Simulation summary

Formula; Space group; System; expt.; Method; Remark; Result
Na5HfAs3; P21/c, No. 14; -; -; r2SCAN; -; distance to the next valence band 0.00 eV
Na2AuAs; Cmcm, No. 63; -; -; HSE06 + spin-orbit coupling; -; "undoped Seebeck coefficient with scattering by density of states (600 K) -561 μV/K; undoped Seebeck coefficient with scattering by density of states (900 K) -393 μV/K"
AlInP2(100) (P-4m2) [zincblende (110)] grown on SrZrO3(100) (Pm-3m), fit 3; -; -; -; r2SCAN+rVV10; -; "work of separation 1.26 J/m²; shortest distance across 1.78 Å; interface dipole 2.03 eV"
K2HfHF5; Amm2, No. 38; -; -; HSE06; doubtful; hole mass (harmonic mean over directions) 6.956 m_e
Hf2Mo; I4/mmm, No. 139; -; -; r2SCAN; -; "unscreened plasma energy of free electrons 4.81 eV; least unscreened plasma energy over polarisations 4.15 eV; lowest plasmon 13.62 eV; sunlight absorbed by an opaque piece 44 %; daylight through a 10 nm film 30 %; width of hyperbolic range 0.00 eV"
BaMgTe2; R-3m, No. 166; -; -; PBEsol; -; "elastic constant C13 29.14 GPa; elastic constant C33 65.51 GPa; elastic constant C44 23.38 GPa; Poisson's ratio (Hill average) 0.299; longitudinal speed of sound in a polycrystal 3.506 km/s; transverse speed of sound in a polycrystal 1.877 km/s"
Mg5Tl2In12Si5As4P20; I-4; -; -; G0W0@r2SCAN (with r2SCAN's spin-orbit coupling added); -; "theoretical least direct gap by G0W0 with spin-orbit coupling 0.95 eV; theoretical excess of the least direct gap over the band gap by G0W0 with spin-orbit coupling 0.03 eV"
C8H8F4I2N2; P21/c; -; -; r2SCAN + spin-orbit coupling; -; "valence spin splitting 0.00 meV; valence spin splitting coefficient α 0.00 eV Å; conduction spin splitting 0.00 meV; conduction spin splitting coefficient α 0.00 eV Å"
manganese(IV) oxide; Fd-3m, No. 227; -; MnO2 (P42/mnm): band gap 0.26 eV (powder); HSE06; -; theoretical band gap 3.62 eV
Sr2CaIn2As4; C2/m, No. 12; mobile holes (h⁺); -; HSE06 + spin-orbit coupling; -; highest power factor over relaxation time (with a coefficient of at least 100 microvolt per K, 600 K) 19 ×10¹⁰ W/(m K² s)
Zr2Mn3Ni; R-3m, No. 166; -; -; r2SCAN; -; "density 7.03 g/cm³; energy above competing phases 0 meV/atom; cohesive energy 4.53 eV/atom; states at Fermi level 0.55 per eV per atom"
SrLu2F8; C2/m, No. 12; -; -; r2SCAN; -; distance to the next valence band 0.02 eV